Task: estimate the Slack's formula on r2SCAN's elastic constants result for cubic LiBeN (space group P213, no. 198).
Answer: lattice thermal conductivity at 300 K by Slack's formula 32.2 W/(m K)

Q: What does r2SCAN+rVV10 give for rhombohedral Cs3NaO2 (space group R-3m, no. 166)?
A: The formation energy is -1.18 eV per atom.

Task: estimate the r2SCAN+U result for tetragonal CsRbCr2F6 (space group I422, no. 97).
Answer: largest atomic moment 3.09 μB, magnetisation 0.00 T and lead of parallel spins over the best other order -5 meV per magnetic atom

Task: estimate the PBEsol result for tetragonal Sc2InN3 (space group I4/mmm, no. 139) (-2.4% uniaxial strain along [001]).
Answer: bulk modulus 210 GPa

Q: What does r2SCAN+rVV10 give for monoclinic In3SeS2 (space group Cm, no. 8)?
A: The density-of-states mass of the electrons is 0.16 mₑ, the electron mass in the lightest direction is 0.14 mₑ, the electron mass in the heaviest direction is 0.19 mₑ, the electrons' distance to the next band at their edge is 1.02 eV, the density-of-states mass of the holes is 0.81 mₑ and the hole mass in the lightest direction is 0.15 mₑ.

Q: What does PBE give for rutile-type OsO2?
A: The volume is 11.0 Å³ per atom.
Experimentally, it has a volume of 10.75 Å³/atom (diffraction).

Task: estimate the r2SCAN+U result for orthorhombic LiCoF4 (space group Cmmm, no. 65) (no spin).
Answer: formation energy -2.44 eV per atom

Task: estimate the rVV10 result for a 2D sheet of monoclinic TaMo3Se8 (space group Cm, no. 8) (1 layer).
Answer: density of states within about 0.2 eV of the Fermi level 0.441 states/eV per atom

Q: What does r2SCAN+rVV10 give for orthorhombic Cu2SiTe3 (space group Imm2, no. 44)?
A: The density is 5.81 g/cm³, the energy above competing phases is 21 meV/atom, the cohesive energy is 3.52 eV/atom and the states at Fermi level is 0.12 per eV per atom.
In experiments on Cu2SiTe3 (phase not stated), the density is 5.69 g/cm³ (X-ray density from lattice parameters).

Task: estimate the PBEsol+DMFT at 600 K, paramagnetic result for tetragonal MnMoO4 (space group I41/a, no. 88) (double counting: following, kelvin: 600).
Answer: paramagnet's gap by DMFT 3.0 eV, paramagnet's largest lasting local moment along one axis by DMFT 4.8 μB and largest instantaneous local moment along one axis by DMFT 4.86 μB

Q: What does PBEsol give for orthorhombic Li12Zn3Al3Sn2 (space group Imm2, no. 44)?
A: The density is 3.17 g/cm³ and the states at Fermi level is 0.24 per eV per atom.

Task: estimate the r2SCAN+U result for CsCr6O12 (space group I4/m).
Answer: formation energy -2.14 eV per atom